Within GGA-PBEsol, Sr<sub>4</sub>ZrPb<sub>3</sub>O<sub>12</sub> (P-1, #2) ((010) biaxial strain, ε = +0.8%) is found to have an atomic volume of 14.5 A^3/atom.

Within BEEF-vdW, Cu<sub>3</sub>In<sub>2</sub>Sn (Amm2, #38) is found to have an average DOS within approximately ±0.2 eV of the Fermi level of 0.360 states/eV per atom.

Ba<sub>2</sub>CrNbO<sub>6</sub> (P6<sub>3</sub>/mmc, #194) was studied in r2SCAN+U, where its ρ equals 6.35 g cm⁻³ and its signed distance to the hull of all other phases (positive above) equals -60 meV atom⁻¹.

C<sub>8</sub>H<sub>8</sub>Cl<sub>2</sub>CuN<sub>4</sub>O<sub>8</sub> (C2/c, #15) was studied in r2SCAN+rVV10, where its stiffness matrix element C<sub>44</sub> equals 30.6 GPa, its stiffness matrix element C<sub>55</sub> equals 15.8 GPa, its stiffness matrix element C<sub>66</sub> equals 8.1 GPa, its stiffness matrix element C<sub>15</sub> equals -13.0 GPa, its stiffness matrix element C<sub>25</sub> equals -3.7 GPa and its stiffness matrix element C<sub>35</sub> equals -10.6 GPa.

a MgTe/Cd<sub>x</sub>Mg<sub>1−x</sub>Te (x = 0.4375) heterostructure, pseudomorphic on Cd<sub>0.125</sub>Mg<sub>0.875</sub>Te(110) was studied in HSE06 with spin–orbit coupling, where its barrier height for electrons going from MgTe to Cd<sub>0.4375</sub>Mg<sub>0.5625</sub>Te equals -0.467 eV, its barrier height for holes going from MgTe to Cd<sub>0.4375</sub>Mg<sub>0.5625</sub>Te equals -0.345 eV, its computed E<sub>g</sub>(MgTe) equals 2.993 eV and its computed E<sub>g</sub>(Cd<sub>0.4375</sub>Mg<sub>0.5625</sub>Te) equals 2.181 eV.

A Na substitutional on Ag (Na<sub>Ag</sub>) in monoclinic silver(I) carbonate (chemical potentials set by the host's decomposition products) was studied in r2SCAN with HSE06 band edges, where its formation energy (charge 0, Fermi level at VBM) equals 0.34 eV.

Within r²SCAN, Gd2(CN2)NCl (Cmmm) is found to have an energy above the hull (EAH) of 0.0 meV atom⁻¹, a cohesive energy E<sub>c</sub> of 6.02 eV per atom and a ρ of 5.95 g cm⁻³.

Within r2SCAN+rVV10, C<sub>2</sub>H<sub>8</sub>N<sub>10</sub>O<sub>2</sub> (P2<sub>1</sub>/c, #14) is found to have an energy above the hull (EAH) of 330 meV atom⁻¹, a cohesive energy E<sub>c</sub> of 4.09 eV per atom and a ρ of 1.86 g cm⁻³.

Within r2SCAN+rVV10, a neutral Cl vacancy in Cs2AgAuCl6 (I4/mmm) (site 8h at 0.27 0.27 0, Cl-rich) is found to have an E<sub>f</sub> (unrelaxed) of 2.18 eV and a Δμ<sub>tot</sub> of 1 Bohr magnetons.

Within r²SCAN, Tl<sub>2</sub>PdCr<sub>2</sub>S<sub>6</sub> (C2/m, #12) is found to have an E<sub>form</sub> of -0.69 eV per atom.

Within GGA-PBEsol, BaCdGa (P6<sub>3</sub>/mmc, #194) is found to have a lowest optical-branch frequency at the BZ center (negative for an imaginary mode) of 32.15 cm^-1.

Within r²SCAN, Pd<sub>3</sub>Pt<sub>3</sub>Zn (P6<sub>3</sub>/m, #176) is found to have a magnitude of the spin contribution to the palladium magnetic moment in the presence of SOC of 0.00 Bohr magnetons, a magnitude of the spin contribution to the platinum magnetic moment in the presence of SOC of 0.00 Bohr magnetons and a spin contribution to the total magnetic moment with SOC of 0.00 μB per formula unit.

Within r2SCAN+rVV10, Rb<sub>3</sub>VTe<sub>2</sub>S<sub>2</sub> (Fmm2, #42) is found to have an effective mass of electrons of 1.30 m0.

Within HSE, Al<sub>2</sub>WO<sub>6</sub> (P4<sub>2</sub>/mnm, #136) (temperature: 300) is found to have a HSE06 BTE lattice thermal conductivity κ<sub>L</sub> in the best-conducting direction at 300 K of 13.61 W/(m·K), a HSE06-BTE average κ<sub>lat</sub> at 300 K with no isotope scattering of 13.02 W/(m·K), a HSE06-BTE ratio of four-phonon to total scattering for heat-conducting modes at T = 300 K of 4.0 %, a mean free path above which phonons carry half of the heat at 300 K (Boltzmann transport, HSE06) of 50.4 nm, a κ<sub>L</sub> along a at 300 K (HSE06, BTE) of 13.61 W/(m·K) and a lattice contribution to the thermal conductivity along b at 300 K (Boltzmann transport, HSE06 hybrid functional) of 13.61 W/(m·K).

MgCrTeO6 (P-31c) was studied in r²SCAN, where its ratio of bulk modulus to shear modulus equals 1.70, its longitudinal elastic wave velocity (v<sub>l</sub>) equals 7.81 km s⁻¹, its speed of sound (transverse waves) equals 4.49 km s⁻¹, its Debye velocity equals 4.98 km s⁻¹, its characteristic Debye temperature Θ equals 684 K and its minimum phonon thermal conductivity equals 2.0 W/(m·K).

Within a photovoltaic cell's simulation (drift-diffusion from r2SCAN+rVV10 and HSE06, with an input set by hand), beta-PbO (Pbcm) (light: 405, lifetime: 1, gap: HSE06, bands: semilocal, shift: -0.25) (remark: with an input set by hand) is found to have a η<sub>PV</sub> (405 nm laser illumination) of 54.6 %, a PV cell open circuit voltage under laser light (λ = 405 nm) of 2.04 V, a short-circuit current density J<sub>sc</sub> normalized to laser irradiance at 405 nm of 323 mA/W and a fill factor under 405 nm laser illumination of 83 %.

eta-W<sub>3</sub>Mn<sub>3</sub>C was studied in r2SCAN with spin–orbit coupling, where its orbital magnetic moment of tungsten with spins along the a axis equals -0.004 Bohr magnetons.

Within r²SCAN, HfNi<sub>2</sub>B<sub>4</sub> (Immm, #71) is found to have a Fermi-level DOS projected onto Hf 5d orbitals (per eV per Hf atom) of 0.33, a Fermi-level DOS projected onto Ni 3d orbitals (per eV per Ni atom) of 0.77 and a Fermi-level DOS projected onto B 2p orbitals (per eV per B atom) of 0.20.

SrAuAl<sub>3</sub> (I4mm, #107) was studied in r²SCAN, where its reflectivity for light of wavelength 450 nm equals 55 %, its reflectivity for light of wavelength 550 nm equals 59 %, its reflectivity for light of wavelength 633 nm equals 59 % and its reflectivity for light of wavelength 650 nm equals 58 %.

Within r²SCAN, Sr<sub>2</sub>Pd<sub>3</sub>InAs<sub>4</sub> (P-4m2, #115) is found to have an average partial charge on strontium by Bader partitioning of 1.44 e, an average partial charge on palladium by Bader partitioning of -0.44 e, an average partial charge on indium by Bader partitioning of 0.60 e and an average partial charge on arsenic by Bader partitioning of -0.54 e.

Within HSE, Sc3RhZn2 (P4/mmm) is found to have an average DOS within approximately ±0.4 eV of the Fermi level of 0.480 states/eV per atom.

Within r²SCAN, HfRuIrIn (F-43m, #216) is found to have a mean Hf Bader volume of 12.2 Å^3, a mean Ru Bader volume of 18.3 Å^3, a mean Ir Bader volume of 21.5 Å^3 and a mean In Bader volume of 14.5 Å^3.

Within r2SCAN with spin–orbit coupling, Co5Pt2 (C2/m) is found to have a magnetocrystalline anisotropy constant of 3.20 MJ/m³, a magnetic anisotropy energy (MAE) of 0.34 meV per magnetic atom, an anisotropy field of 5.8 T, a magnetic hardness parameter √(K/(μ₀M_s²)) of 1.43, a theoretical (BH)_max of 390 kJ/m³ and a μ₀M_spin of 1.40 T.

Ge2B2O5 (P1) (at 600 K) was studied in r²SCAN, where its median v<sub>g</sub> (heat carriers, highest-κ direction) equals 2.7 km s⁻¹ and its median phonon lifetime (heat-carrying modes, κ<sub>max</sub> direction) equals 4.9 ps.

Within r²SCAN, FeRh<sub>3</sub>Al<sub>4</sub> (P4/mmm, #123) is found to have an E<sub>form</sub> of -0.92 eV per atom.

Within r2SCAN+rVV10, a cubic CdTe (110)/rhombohedral CaPtF<sub>6</sub> (01-12) stack is found to have a work of separation of 0.18 J m⁻², a minimum interfacial distance of 2.47 angstrom and an interface dipole (ID) of -0.22 eV.

Within r²SCAN, BaMnPd<sub>6</sub> (Fm-3m, #225) is found to have a ρ of 9.97 g cm⁻³, a signed distance to the hull of all other phases (positive above) of 215 meV atom⁻¹, a cohesive energy E<sub>c</sub> of 3.96 eV per atom and an electronic density of states at the Fermi level N(E<sub>F</sub>) of 0.76 per eV per atom.

Within r²SCAN, lithium aluminum chloride (P2<sub>1</sub>/c, #14) is found to have an electron Fröhlich coupling constant of 3.09, a polaronic binding energy of a conduction electron of 113 meV, an electron-polaron mass m<sub>pol</sub> of 0.94 m0 and an average ħω_LO of 35 meV.

In experiments on ZnSnF6 (R-3), the volume is 13.55 Å³/atom (diffraction). zinc hexafluorostannate (R-3, #148) was studied in GGA-PBEsol, where its atomic volume equals 13.7 A^3/atom.

VS<sub>3</sub> (P2<sub>1</sub>/m, #11) was studied in r2SCAN+rVV10, where its energy above the hull (EAH) equals 23 meV atom⁻¹, its cohesive energy E<sub>c</sub> equals 4.33 eV per atom and its ρ equals 3.43 g cm⁻³.

Within HSE, NaCa2RuO6 (P21/c) is found to have a computed smallest direct band-gap energy E<sub>g</sub>,dir of 1.20 eV.

Within r²SCAN, ScZrPd6 (Fm-3m) is found to have an atomic volume of 15.8 A^3/atom.